DFT results

DFT (PBE) gives YNi2 in Fd-3m an atomic volume of 15 Å3/atom. Experimentally, it has a volume of 15.26 Å³/atom (diffraction). r2SCAN meta-GGA predicts that Pt2Li3Sb2 in P-4m2, No. 115 (no spin) has an atomic volume of 17 Å3/atom. r2SCAN+rVV10 predicts that Cs2TaO3F in P1 has an atomic volume of 18 Å3/atom. r2SCAN meta-GGA gives WTaSi in P3m1, No. 156 an atomic volume of 17 Å3/atom. r2SCAN meta-GGA gives Ti3O3N2F4 in Amm2, No. 38 an atomic volume of 14 Å3/atom. DFT (PBE) predicts that MgH2P2O5 in Fdd2, No. 43 has an atomic volume of 23 Å3/atom. DFT (PBE) gives body-centered cubic strontium an atomic volume of 54 Å3/atom. In the lab, Sr (Fm-3m) shows a volume of 56.32 Å³/atom (diffraction). r2SCAN+rVV10 predicts that Cs2AgSbCl6 (caesium silver antimony chloride) in P4mm, No. 99 has an atomic volume of 30 Å3/atom. Experimentally, Cs2AgSbCl6 (Fm-3m) has a volume of 30.32 Å³/atom (213 K, diffraction). DFT (PBEsol) gives Zn2CdSe3 in I-4m2, No. 119 an atomic volume of 24 Å3/atom. DFT (PBEsol) predicts that 3C-carborundum (at 2 GPa) has an atomic volume of 10 Å3/atom. Measurements on SiC (F-43m) at ambient pressure find a volume of 10.35 Å³/atom (diffraction). r2SCAN+D4 predicts that Cd2Bi4O7I2 in P21, No. 4 has an atomic volume of 21 Å3/atom. r2SCAN meta-GGA gives monoclinic V6C5 in C2/m, No. 12 an atomic volume of 10 Å3/atom. Experimentally, V6C5 (P3112) has a volume of 9.79 Å³/atom (diffraction). r2SCAN meta-GGA predicts that CdTi3C in Pm-3m, No. 221 has an atomic volume of 15 Å3/atom. r2SCAN meta-GGA predicts that CuFe2(CN)3 in Cmc21 has an atomic volume of 11 Å3/atom. optB86b-vdW gives SnICl in Pnma, No. 62 an atomic volume of 31 Å3/atom. DFT (PBE) predicts that Ru7Sm in Fm-3m, No. 225 has an atomic volume of 15 Å3/atom.